| Compound | Space group | Method | V/N [A^3/atom] | experiment |
|---|---|---|---|---|
| Rb2Cr2TiSe6 | C2/m | r2SCAN+rVV10 | 25.8 | - |
| tetragonal RhSn₂ | #140 | LDA | 18.9 | volume = 19.25 Å³/atom (diffraction) |
| CrWF6 | R-3 | r2SCAN+U | 12.9 | - |
| Sn2SSeTe2 | P2 | PBEsol | 30.4 | - |
| WAl4 | Cmmm | r2SCAN | 17.7 | - |
| NbTi2Te6 | C2/m | rVV10 | 28.7 | - |
| tetragonal AlCa₂In₈ | #123 | r2SCAN | 25.7 | - |
| hexagonal La₃Mg₃NiPd₂ | #189 | HSE06 | 23.6 | - |